DFT results

Ta2IrCu (I4/mmm) by r²SCAN -> elastic stiffness coefficient c$_{13}$ 194.8 GPa, elastic stiffness coefficient c$_{33}$ 374.1 GPa, elastic stiffness coefficient c$_{44}$ 123.9 GPa, ħω_p (directional average) 5.659 eV, intraband plasma frequency ω$_{p}$ (E ∥ ab) 5.620 eV, c-axis Drude plasma frequency 5.735 eV
HgMgS$_{2}$ (P$\bar{4}$m2), under uniaxial strain of -3% in the [001] direction by GGA-PBEsol -> elastic stiffness coefficient c$_{13}$ 52.48 GPa, elastic stiffness coefficient c$_{33}$ 59.46 GPa, elastic stiffness coefficient c$_{44}$ 23.72 GPa, strain energy per atom 1.483 meV/atom, Hill-averaged Poisson ratio 0.373, isotropic aggregate V$_{P}$ 3.978 km/s
wurtzite zinc sulfide (P6$_{3}$mc) by GGA-PBEsol -> elastic stiffness coefficient c$_{13}$ 46.96 GPa, elastic stiffness coefficient c$_{33}$ 150.7 GPa, elastic stiffness coefficient c$_{44}$ 28.33 GPa, Hill-averaged Poisson ratio 0.313, isotropic aggregate V$_{P}$ 5.431 km/s, polycrystalline shear wave velocity 2.834 km/s [observed: C13 = 45 GPa (wurtzite (2H), single crystal, 298 K), C33 = 138 GPa (single crystal, ultrasonic), C44 = 28.6 GPa, Poisson's ratio = 0.31 (single crystal); ZnS (F-43m): transverse speed of sound = 2.776 km/s (295 K, Voigt-Reuss-Hill average of measured elastic constants); ZnS (sphalerite, F-43m): longitudinal speed of sound = 5.38 km/s (isotropic polycrystalline average)]
TaHfC$_{2}$ (P4/mmm) by r²SCAN -> elastic stiffness coefficient c$_{13}$ 120.6 GPa, elastic stiffness coefficient c$_{33}$ 646.2 GPa, elastic stiffness coefficient c$_{44}$ 202.6 GPa, Hill-averaged Poisson ratio 0.197, isotropic aggregate V$_{P}$ 6.561 km/s, polycrystalline shear wave velocity 4.030 km/s
Re$_{2}$TaTi (P4mm) by GGA-PBEsol -> elastic stiffness coefficient c$_{13}$ 191.6 GPa, elastic stiffness coefficient c$_{33}$ 369.8 GPa, elastic stiffness coefficient c$_{44}$ 122.2 GPa, ħω_p (directional average) 5.856 eV, intraband plasma frequency ω$_{p}$ (E ∥ ab) 6.023 eV, c-axis Drude plasma frequency 5.508 eV
tetragonal Ge₂TaZr (P4/mmm, tetragonal) by GGA-PBEsol -> elastic stiffness coefficient c$_{13}$ 37.88 GPa, elastic stiffness coefficient c$_{33}$ 355.2 GPa, elastic stiffness coefficient c$_{44}$ 28.95 GPa, ħω_p (directional average) 4.333 eV, intraband plasma frequency ω$_{p}$ (E ∥ ab) 4.236 eV, c-axis Drude plasma frequency 4.521 eV
InKSe$_{2}$ (I4/mcm) by GGA-PBEsol -> elastic stiffness coefficient c$_{13}$ 8.62 GPa, elastic stiffness coefficient c$_{33}$ 75.70 GPa, elastic stiffness coefficient c$_{44}$ 10.12 GPa, Hill-averaged Poisson ratio 0.254, isotropic aggregate V$_{P}$ 2.983 km/s, polycrystalline shear wave velocity 1.714 km/s
GaRu$_{2}$Ti (P4/mmm) by GGA-PBEsol -> elastic stiffness coefficient c$_{13}$ 171.0 GPa, elastic stiffness coefficient c$_{33}$ 362.3 GPa, elastic stiffness coefficient c$_{44}$ 106.4 GPa, ħω_p (directional average) 4.988 eV, intraband plasma frequency ω$_{p}$ (E ∥ ab) 4.438 eV, c-axis Drude plasma frequency 5.938 eV